First-principles data

With r2SCAN+rVV10, we obtain for Ba3MgGa (Cmcm) a bulk modulus of 15 GPa.

Calculations on Al3 Hf3 N1 Nb2 (#193) with r2SCAN yield a bulk modulus of 155 GPa.

Calculations on Ge2 Ir3 (#63) with r2SCAN yield a bulk modulus of 249 GPa.

Calculations on AlB3As2P2 (Fmm2) with HISS yield a bulk modulus of 139 GPa.

Calculations on C5 Ti1 W4 (#194) with r2SCAN yield a bulk modulus of 374 GPa.

With PBEsol, we obtain for NaLi2AgI4 (I-42m) a bulk modulus of 17 GPa.

With SevenNet-0 (machine-learned potential), we obtain for Br1 F3 Pd1 Rb2 (#38) a bulk modulus of 17 GPa.

With r2SCAN, we obtain for rhombohedral beta-CuSCN a bulk modulus of 53 GPa.

With r2SCAN, we obtain for Ag4 Si4 Y3 (#71) a bulk modulus of 102 GPa.

Calculations on Co1 In2 Sc3 (#123) with r2SCAN yield a bulk modulus of 80 GPa.

Calculations on TiRu5Si4 (P4/mmm) with r2SCAN yield a bulk modulus of 269 GPa.

Calculations on Fe7 Ga1 Pt4 (#47) with r2SCAN yield a bulk modulus of 197 GPa.

Calculations on Al2 Ba3 Sn2 (#71) with r2SCAN+rVV10 yield a bulk modulus of 35 GPa.

With r2SCAN+D3, we obtain for TbVO4 (I41/amd) a bulk modulus of 146 GPa. In experiments on it, the bulk modulus is 122 GPa (zircon, powder, 300 K, high-pressure synchrotron XRD).

Calculations on Na5Co2S5 (I4mm) with r2SCAN yield a bulk modulus of 32 GPa.

Calculations on Bi1 In4 N1 P2 (#25) with PBEsol yield a bulk modulus of 63 GPa.

With r2SCAN+rVV10, we obtain for Ga1 N5 O14 (#5) a bulk modulus of 20 GPa.

Calculations on Au1 K1 Te2 (#127) with PBEsol yield a bulk modulus of 20 GPa.

Calculations on Ga1 La1 O3 (#221) with r2SCAN yield a bulk modulus of 200 GPa. Measurements on Ga1 La1 O3 (Pnma) find a bulk modulus of 172 GPa (isothermal equation of state from diffraction to 2.2 GPa).

With r2SCAN, we obtain for LaBi3Ge3Se9S3 (R3c) a bulk modulus of 33 GPa.

Calculations on Ge5 La8 Pt1 (#82) with r2SCAN yield a bulk modulus of 52 GPa.

With r2SCAN, we obtain for Cu1 Ge1 Nb1 Si1 (#129) a bulk modulus of 161 GPa.

Calculations on Ac1 Na1 S2 (#141) with r2SCAN yield a bulk modulus of 41 GPa.

Calculations on LuAsO4 (I41/a) with r2SCAN yield a bulk modulus of 170 GPa.

With r2SCAN, we obtain for Al1 Au3 Y1 (#11) a bulk modulus of 116 GPa.

Calculations on W2Ru3Cu3 (Amm2) with PBEsol yield a bulk modulus of 278 GPa.

With r2SCAN, we obtain for Pt4 Rh5 Ti4 (#87) a bulk modulus of 231 GPa.

With r2SCAN+rVV10, we obtain for Ge1 O1 Se2 Sr1 (#19) a bulk modulus of 27 GPa.

With r2SCAN, we obtain for Al3 Co1 Ta2 (#194) a bulk modulus of 179 GPa.

With r2SCAN+U, we obtain for Fe1 Li4 O6 Ru1 (#5) a bulk modulus of 108 GPa.

With r2SCAN, we obtain for Ca2 Rh2 Sb1 (#15) a bulk modulus of 79 GPa.

Calculations on Ag1 Ca1 Se1 Te2 Y1 (#63) with r2SCAN+rVV10 yield a bulk modulus of 49 GPa.